* orthorhombic MgAu2(SO4)4 [No. 43]: DFT (r2SCAN) convex hull distance ΔE_hull 0.0 meV/atom, cohesion energy 4.14 eV per atom, mass per unit volume 4.23 g/cm³, formation energy with SOC -1.287 eV per atom
* triclinic Ag2AsPS4 [No. 1]: r2SCAN+rVV10 and r2SCAN (remark: signs depend on the cell's orientation) piezoelectric polarisation per unit strain, e31 -0.03 C m⁻², piezoelectric polarisation per unit strain, e32 -0.03 C m⁻², piezoelectric polarisation per unit strain, e33 -0.07 C m⁻², piezoelectric polarisation per unit strain, e34 -0.09 C m⁻², piezoelectric polarisation per unit strain, e35 -0.09 C m⁻², piezoelectric polarisation per unit strain, e36 0.01 C m⁻²
* monoclinic CaTi2WO8(110) surface [No. 12], 14.1 Å film: PBEsol+DMFT calculated energy band gap 2.9 eV
* orthorhombic EuIrGe2 [No. 63]: r2SCAN+U asymptotic Curie temperature -36 K
* triclinic C20H13ClN2O3S [No. 2]: r2SCAN+rVV10 magnitude of CQ(Cl) 70.7 MHz, highest NQR transition frequency for Cl 35.5 MHz
* orthorhombic KCu(CO3)F [No. 26]: r2SCAN+U magnitude of CQ(Cu) 87.0 MHz, highest NQR transition frequency for Cu 44.3 MHz, carbon electric field gradient (Vzz) 2.81 ×10²¹ V/m², C quadrupolar asymmetry parameter ηQ 0.28, fluorine electric field gradient (Vzz) 13.5 ×10²¹ V/m², F quadrupolar asymmetry parameter ηQ 0.21
* orthorhombic PbCd4S5 [No. 44]: hybrid DFT (HSE06) calculated energy band gap 2.3 eV
* Se71Si29 glass: r2SCAN+rVV10 (remark: a learned potential made the glass) dens. 3.39 g/cm³
* trigonal W2CrSe4Te2 [No. 156], substitutional As impurity at the Se site (As(Se)) (site 1 of 4), 1 in 16: SCAN (remark: doubtful: the moment doesn't fit the electron count, so bands are partly filled on this k-mesh) net spin magnetisation per cell 10.62 μB, largest on-site spin moment 3.136 μB
* rhombohedral Sc3MgIr4 [No. 166]: DFT (r2SCAN) ωp 6.14 eV, rms Fermi velocity ⟨v_F²⟩^(1/2) 8.20 ×10⁵ m/s, ρ·λ 11.2 ×10⁻¹⁶ Ω m², plasma frequency along the direction where it is lowest 6.08 eV, plasma frequency along the direction where it is highest 6.27 eV, resistivity × MFP along the best axis 10.8 ×10⁻¹⁶ Ω m²
* monoclinic Sr8Cr3N8 [No. 12]: DFT (r2SCAN) average volume of strontium atoms by Bader partitioning 19.3 Å^3, average volume of chromium atoms by Bader partitioning 21.1 Å^3, average volume of nitrogen atoms by Bader partitioning 18.6 Å^3
* orthorhombic UWO5 [No. 17]: r2SCAN+U nearest-neighbour W–O distance 1.73 Å, nearest-neighbour U–O distance 2.05 Å
* cubic TiCoBi [No. 216], holes: r2SCAN + SOC (remark: The undoped crystal's own electrons and holes change the coefficient by 10 μV/K or more up to 10¹⁹ per cm³ at 900 K, and the second set's often at heavier doping and lower temperature too. Those values hang on the gap, and on giving electrons and holes the same relaxation time. HSE06 gives these bands a gap of 1.10 eV) thermoelectric power at 900 K and a carrier density of 1e+18 cm⁻³ 249 μV/K, thermoelectric power at 900 K and a carrier density of 1e+19 cm⁻³ 596 μV/K, thermoelectric power at 900 K and a carrier density of 1e+20 cm⁻³ 449 μV/K, thermoelectric power at 900 K and a carrier density of 1e+21 cm⁻³ 262 μV/K
* orthorhombic Zr3Pt3ZnGa2 [No. 38]: DFT (LDA) calculated energy band gap 0.0 eV
* monoclinic CdMgZnSSe2 [No. 9], +0.75% uniaxial strain along [010]: hybrid DFT (HSE06) calculated minimum direct energy gap 2.661 eV
* rhombohedral Nd15Al16O48 [No. 155], neutral O vacancy (V(O)): DFT (r2SCAN) (remark: 4f moments left out) M_tot(with vacancy) − M_tot(pristine) -2.72 μB
* orthorhombic Ba2InTiS5 [No. 36]: r2SCAN+rVV10 m*h,a 2.3 mₑ
* cubic Ba2RhHfO6 [No. 225]: DFT (r2SCAN) (remark: metallic, and in good metals electrons carry most of the heat) B/G 1.80, longitudinal sound velocity 6.17 km s⁻¹, transverse speed of sound 3.48 km s⁻¹, Debye sound velocity vD 3.88 km s⁻¹, θ_Debye 483 K, κph,min 1.3 W m⁻¹ K⁻¹
* rhombohedral (H3O)I [No. 160]: r2SCAN+rVV10 mass per unit volume 3.03 g/cm³, signed distance to the hull of all other phases (positive above) -17 meV/atom, cohesion energy 2.96 eV per atom
* film of cubic YRh2(111) on hexagonal NbSe2(0001): r2SCAN+rVV10 work of separation (WoS) 2.28 J/m², shortest nearest-neighbor distance across the interface 2.44 Å, contact potential Vc -2.40 eV
* tetragonal Co2RuIr9 [No. 123]: DFT (r2SCAN) ρλ along the worst axis 13.1 ×10⁻¹⁶ Ω m²
* rhombohedral YRh4CuSn2 [No. 166]: DFT (r2SCAN) Y-4d N(EF) per eV per Y atom 0.23, Rh-4d N(EF) per eV per Rh atom 0.39, Cu-3d N(EF) per eV per Cu atom 0.14, Sn-5s N(EF) per eV per Sn atom 0.024, Sn-5p N(EF) per eV per Sn atom 0.28
* triclinic C8H24AlGe2P [No. 2]: r2SCAN+rVV10 electron effective mass 5.80 mₑ
* orthorhombic BaAg2SnS4 [No. 23], at 300 K: DFT (r2SCAN) 50% quantile of the κL-weighted phonon frequency distribution 23 cm-1, 90% quantile of the κL-weighted phonon frequency distribution 106 cm-1
* monoclinic Sc6SiSe2S3 [No. 12]: DFT (r2SCAN) Bader partial charge averaged over Sc sites 1.62 e, Bader partial charge averaged over Si sites -2.01 e, Bader partial charge averaged over Se sites -1.45 e, Bader partial charge averaged over S sites -1.60 e
* tetragonal SrAl2Te4 [No. 125], -1% biaxial strain in the (110) plane: DFT (r2SCAN) lattice parameter along the a axis 8.365 Å, c 6.671 Å, mass per unit volume 4.639 g/cm³, mean nearest-neighbour (NN) spacing 2.752 Å, min. Sr–1NN distance 3.503 Å, maximum first-shell Sr–neighbour separation r_max 3.530 Å
* CaHfV2O8 [I-4m2]: DFT (r2SCAN) (remark: signs depend on the cell's orientation) r13 3.98 pm/V, r51 2.70 pm/V
* trigonal Y2CuAuGe2 [No. 156]: DFT (r2SCAN) 450 nm reflectance 54 %, 550 nm reflectance 61 %, 633 nm reflectance 64 %, 650 nm reflectance 63 %
* zinc-blende ZnTe, +1.5% biaxial strain in the (111) plane: DFT (PBEsol) lowest ω_opt(Γ) (< 0 if imaginary) 173.1 cm-1, mean κ_lat (T = 300 K) 19.09 W m⁻¹ K⁻¹, in-plane (⊥ c) lattice thermal conductivity at 300 K 18.66 W m⁻¹ K⁻¹, lattice thermal conductivity κL along c at 300 K 19.94 W m⁻¹ K⁻¹, mean κ_lat of the monoisotopic crystal at T = 300 K 19.98 W m⁻¹ K⁻¹; vs measured: unstrained ZnTe (F-43m): thermal conductivity 18 W/(m K) (300 K), thermal conductivity 0.18 W/(cm K) (300 K, lattice part); unstrained ZnTe (cubic, F-43m): thermal conductivity 0.18 W/(cm K) (300 K)
* orthorhombic Sr3In8Ge3 [No. 71]: DFT (r2SCAN) ρλ along the worst axis 30.8 ×10⁻¹⁶ Ω m²
* rhombohedral RbBi(SO4)2 [No. 148]: DFT (r2SCAN) convex hull distance ΔE_hull 0.0 meV/atom, cohesion energy 4.29 eV per atom, mass per unit volume 4.35 g/cm³, formation energy with SOC -1.608 eV per atom
* tetragonal AgCd2InSe4 [No. 121]: DFT (r2SCAN) phononic thermal conductivity κph parallel to the crystallographic a axis at 300 K from the BTE at the r2SCAN level 1.88 W m⁻¹ K⁻¹, b-axis κl at T = 300 K obtained by solving the BTE with the r²SCAN functional 1.88 W m⁻¹ K⁻¹, lattice contribution to the c-axis thermal conductivity at 300 K from Boltzmann transport theory at the r2SCAN level 2.04 W m⁻¹ K⁻¹, cutoff MFP giving half of the total lattice thermal conductivity at 300 K by the BTE with the r2SCAN meta-GGA 59.2 nm, isotopically pure average lattice thermal conductivity at 300 K (r2SCAN, BTE) 1.94 W m⁻¹ K⁻¹, 4ph scattering rate Γ_4ph normalised by the total rate for heat-carrying modes at 300 K (BTE with r2SCAN force constants) 37.5 %